Simulation summary

Q: What does DFT (r2SCAN) give for Mn$_2$Pd$_6$Ag (C2/m)?
A: The ħω_p is 3.93 eV, the √⟨v_F²⟩ is 4.97 ×10⁵ m/s, the ρλ is 17.9 ×10⁻¹⁶ Ω m², the plasma frequency along the direction where it is lowest is 3.42 eV, the max. plasma freq. is 4.55 eV and the ρ × λ (best axis) is 14.4 ×10⁻¹⁶ Ω m².

Task: estimate the r²SCAN+rVV10 result for Ba$_2$BeAs$_2$ (Ibam).
Answer: energy separation between the two highest valence bands 0.03 eV

Task: estimate the DFT (r2SCAN) result for Si on Zn's site next to Sn on Zn's site in wurtzite ZnO (P63mc) (remark: Si_Zn–Sn_Zn(+4) may not be converged).
Answer: binding energy (energy cost of separating the pair) for Si$_{Zn}$ (q = +2) + Sn$_{Zn}$ (q = +2) -> (Si$_{Zn}$–Sn$_{Zn}$) (q = +4) -1.54 eV

Q: What does hybrid DFT (HSE06) give for C$_4$H$_8$N$_4$O$_2$ (P-1)?
A: The computed band gap is 4.90 eV.

Task: estimate the DFT (r2SCAN) result for EuIr$_2$GeSi (I4mm).
Answer: DOS at E$_F$ with SOC 0.59 per eV per atom

Measurements on YPd2Sn (Fm-3m) find a volume of 18.81 Å³/atom (diffraction).
Task: estimate the DFT (LDA) result for full-Heusler YPd$_2$Sn.
Answer: mean atomic volume 18.3 Å³/atom

Task: estimate the DFT (r2SCAN) result for Hf2RuB2 (P4/mbm) (remark: metallic, and in good metals electrons carry most of the heat).
Answer: B/G 1.35, longitudinal sound velocity 6.06 km/s, shear sound velocity 3.70 km/s, mean sound speed 4.09 km/s, characteristic Debye temperature Θ 521 K and minimum lattice thermal conductivity 1.4 W/(m K)

Q: What does hybrid DFT (HSE06) give for K3Tl3AgBr8 (C2/m)?
A: The largest sphere-integrated Ag moment magnitude is 0.34 μ_B and the largest sphere-integrated Br moment magnitude is 0.14 μ_B.

Q: What does DFT (r2SCAN) give for TaV$_3$C (Pnma)?
A: The ħω_p is 3.61 eV, the √⟨v_F²⟩ is 3.25 ×10⁵ m/s, the ρλ is 13.3 ×10⁻¹⁶ Ω m², the plasma frequency along the direction where it is lowest is 2.78 eV, the max. plasma freq. is 4.64 eV and the ρ × λ (best axis) is 8.18 ×10⁻¹⁶ Ω m².

Q: What does r²SCAN+rVV10 give for Si$_{44}$Te$_{37}$Ge$_{19}$ glass (remark: a learned potential made the glass; its conductivities tend to be high)?
A: The minimum thermal conductivity κ$_{min}$ at 300 K from the Cahill model is 0.41 W/(m K), the high-temperature minimum thermal conductivity (Cahill model) is 0.43 W/(m K), the longitudinal speed of sound is 3.35 km/s and the transverse speed of sound is 1.93 km/s.

Q: What does DFT (r2SCAN) give for crystalline V3Nb on amorphous ZrO2 with 7 O/nm² between them (remark: a learned potential made the glass; this method failed its lab check)?
A: The effective work function (EWF) is 3.865 eV.

Task: estimate the r²SCAN+rVV10 result for P-3m1 SrMg2Sb2(10-11) on F-43m CdTe(100), fit 2.
Answer: interface separation energy 0.580 J/m2, minimum distance across the interface d$_{min}$ 2.82 Å and dipole-induced potential shift at the interface -0.796 eV

Task: estimate the PBEsol+DMFT result for Hf$_2$Ti$_2$VSe$_{10}$ (C2/m).
Answer: largest lasting magnetic moment of any d shell in the paramagnetic regime 1.267 μ_B, maximum instantaneous local moment of a d shell 2.074 μ_B and QP mass enhancement 1.775

Task: estimate the r²SCAN+rVV10 result for the Rb$_2$C$_6$O$_4$Br$_2$·2H$_2$O (011) surface (P2$_1$/c) (terminated by H over Rb, from the bulk band edges).
Answer: valence band maximum below the vacuum level 4.51 eV

In the lab, AgAlS2 (I-42d) at ambient pressure shows a volume of 20.80 Å³/atom (diffraction).
Q: What does r²SCAN+D3(BJ) give for chalcopyrite AgAlS2 (I-42d) (at 0.5 GPa)?
A: The mean atomic volume is 20.7 Å³/atom.

Task: estimate the r²SCAN+rVV10 result for C$_{45}$H$_8$N$_{26}$Si$_{21}$ glass (2.887 g/cm3) (remark: a learned potential made the glass; the alloy has partly unmixed).
Answer: phonon heat capacity C$_v$(500 K) in the harmonic approximation 1.10 J g⁻¹ K⁻¹ and phonon heat capacity C$_v$(600 K) in the harmonic approximation 1.22 J g⁻¹ K⁻¹